First-principles data

Q: What does r²SCAN+U give for the monoclinic Ca2V3O8 (100) surface (space group #12) (Ca-terminated, with 4 O beneath, from the bulk band edges)?
A: The surface ionization energy is 2.44 eV.

Task: estimate the HSE result for the tetragonal Cd4BeSe5 (132) surface (space group #82) (Se-terminated, with Cd4BeSe3 beneath, from the bulk band edges).
Answer: surface electron affinity 4.34 eV

Q: What does r²SCAN+rVV10 give for Y2Si2O7(111) (thortveitite type) covered by Mo(110)?
A: The spacing is 1.28 Å.

Q: What does r²SCAN give for orthorhombic NbPdPt (space group #63)?
A: The volume is 15.7 Å³/atom.

Task: estimate the r²SCAN with spin–orbit coupling result for hole carriers in orthorhombic Mg2GaPN4 (space group #31).
Answer: Seebeck coefficient at 600 K (doping 1e+18 per cm³) 732 μV/K, Seebeck coefficient at 600 K (doping 1e+19 per cm³) 534 μV/K, Seebeck coefficient at 600 K (doping 1e+20 per cm³) 336 μV/K and Seebeck coefficient at 600 K (doping 1e+21 per cm³) 143 μV/K

Task: estimate the r²SCAN+rVV10 result for the monoclinic Bi2AsS2 (20-1) surface (space group #12) (Bi-terminated, with S beneath, from the bulk band edges).
Answer: surface electron affinity 3.70 eV

Q: What does r²SCAN give for Ruddlesden–Popper K2La2Ti3O10?
A: The quadrupole coupling size (La) is 9.56 MHz and the highest NQR line (La) is 2.05 MHz.

Task: estimate the r²SCAN result for tetragonal Ni2IrGe (space group #123).
Answer: width of hyperbolic range 0.00 eV and mean interband ε2 from 800 to 2500 nm 49

Task: estimate the r²SCAN result for Hf3AuN (space group Cmcm).
Answer: mean Bader basin volume (Hf) 14.9 Å³, mean Bader basin volume (Au) 27.4 Å³ and mean Bader basin volume (N) 12.2 Å³

Q: What does r²SCAN give for Mg2MnNbN4 (space group P2/m)?
A: The unscreened plasma energy of free electrons is 2.75 eV, the least unscreened plasma energy over polarisations is 1.99 eV, the lowest plasmon is 1.00 eV, the width of clear window above plasmon is 0.00 eV, the sunlight absorbed by an opaque piece is 69 % and the daylight through a 10 nm film is 54 %.

Q: What does r²SCAN give for iron-nickel-niobium glass (63 at.% Fe, 23 at.% Ni and 14 at.% Nb) (remark: a learned potential made the glass; some cells are partly ordered; this method failed its lab check)?
A: The vibrational thermal conductivity at 300 K is 0.88 W/(m K).

Task: estimate the r²SCAN+rVV10 result for the tetragonal Zr15Ag2Hg2Sb (201) surface (space group #84).
Answer: surface energy 2.05 J/m2

Task: estimate the r²SCAN+rVV10 result for orthorhombic AgAsS (space group #62).
Answer: formation energy -0.10 eV/atom

In the lab, unstrained Co2FeAl (L2_1 Heusler, partly disordered, Fm-3m) shows a saturation moment per atom of 1.323 μB (SQUID magnetometry).
Q: What does HSE give for cubic Co2FeAl (space group #225) (-3% biaxial strain in the (001) plane, other dimensions held)?
A: The net magnetic moment is 1.25 μB/atom.

Q: What does r²SCAN give for CaZrB4 (space group P6/mmm)?
A: The field gradient Vzz (Ca) is -2.19 ×10²¹ V/m², the field gradient's asymmetry (Ca) is 0.00, the quadrupole coupling size (Ca) is 2.16 MHz, the highest NQR line (Ca) is 0.464 MHz, the field gradient Vzz (Zr) is 4.91 ×10²¹ V/m² and the field gradient's asymmetry (Zr) is 0.00.

Q: What does GGA-PBEsol give for tetragonal RuCo2Cu (space group #119) (remark: doubtful)?
A: The density of states within about 0.4 eV of the Fermi level is 1.470 states/eV per atom, the spin polarisation near the Fermi level is -3.30 % and the largest spin moment on one atom is 0.774 μB.

Task: estimate the r²SCAN+U result for monoclinic Yb2Be2NiSi2O10 (space group #14).
Answer: calculated least direct gap 0.40 eV and calculated band gap with spin-orbit coupling 0.43 eV

Q: What does LDA give for Co4NiCu2 (space group R3m)?
A: The density of states within about 0.4 eV of the Fermi level is 1.130 states/eV per atom, the spin polarisation near the Fermi level is -58.59 % and the largest spin moment on one atom is 1.580 μB.

Q: What does DD-RSH-CAM give for monoclinic Hf2TeSH2Br2 (space group #6)?
A: The calculated smallest direct gap is 2.599 eV and the median energy of the optical transitions is 6.148 eV.

Task: estimate the r²SCAN result for orthorhombic Ca2ZnN (space group #63).
Answer: formation energy -0.66 eV/atom

Task: estimate the r²SCAN with spin–orbit coupling result for hole carriers in orthorhombic SnS (space group #63) (remark: The undoped crystal's own electrons and holes change the coefficient by 10 μV/K or more up to 10¹⁹ per cm³ at 900 K, and the second set's often at heavier doping and lower temperature too. Those values hang on the gap, and on giving electrons and holes the same relaxation time. r2SCAN usually makes a gap too narrow. HSE06 gives these bands a gap of 1.31 eV).
Answer: highest power factor over relaxation time (300 K) 9.5 ×10¹⁰ W/(m K² s), highest power factor over relaxation time (600 K) 22 ×10¹⁰ W/(m K² s) and highest power factor over relaxation time (900 K) 37 ×10¹⁰ W/(m K² s)

Task: estimate the r²SCAN result for hexagonal La6YCd (space group #174).
Answer: density 6.20 g/cm³, energy above competing phases 57 meV/atom, cohesive energy 3.66 eV/atom and states at Fermi level 1.19 per eV per atom

Q: What does r²SCAN+rVV10 give for hexagonal C9H9BN6O3 (space group #176)?
A: The hole mass (in the ab plane) is 5.0 m_e and the hole mass (along c) is 2.6 m_e.

When unstrained AgInSe2 (chalcopyrite, I-42d) is measured, the band gap is 1.24 eV (direct).
Task: estimate the HSE03 result for chalcopyrite AgInSe2 (space group #122) (-4.5% uniaxial strain along [110], other dimensions held).
Answer: calculated band gap 0.85 eV

Task: estimate the r²SCAN result for LiSr2PtN2 (space group Pmmm).
Answer: mean Bader basin volume (Li) 4.1 Å³, mean Bader basin volume (Sr) 19.1 Å³, mean Bader basin volume (Pt) 29.1 Å³ and mean Bader basin volume (N) 20.2 Å³

Task: estimate the r²SCAN result for triclinic Yb4Zr3O12 (space group #1).
Answer: mean Bader basin volume (Yb) 12.1 Å³, mean Bader basin volume (Zr) 10.2 Å³ and mean Bader basin volume (O) 13.5 Å³

Task: estimate the r²SCAN result for rhombohedral Rb2Zn3ScF12 (space group #166).
Answer: field gradient's asymmetry (Sc) 0.00, quadrupole coupling size (Sc) 8.87 MHz and highest NQR line (Sc) 1.90 MHz

Task: estimate the r²SCAN result for Sr2AlSbS5 (space group Cmc21).
Answer: volume 24.2 Å³/atom

Task: estimate the r²SCAN result for orthorhombic KFeTiS3 (space group #63).
Answer: energy above hull 3 meV/atom, cohesive energy 4.49 eV/atom and density 3.23 g/cm³

Q: What does r²SCAN+rVV10 give for rhombohedral Pd3Se4 (space group #166)?
A: The absorption of a small sphere in water (400 to 700 nm) is 19 μm²/μm³ and the absorption of a small sphere in water (700 to 1350 nm) is 3.0 μm²/μm³.

Q: What does r²SCAN give for RhSbTe (space group Pca21)?
A: The electron density of states mass is 1.3 m_e, the effective density of conduction states at 300 K is 3.8e+19 per cm³, the distance to the next conduction band is 0.14 eV, the hole mass is 0.32 m_e, the hole density of states mass is 1.4 m_e and the effective density of valence states at 300 K is 4e+19 per cm³.

Q: What does r²SCAN give for Gd3Ni2 (space group C2/m)?
A: The states at the Fermi level is 0.84 per eV per atom.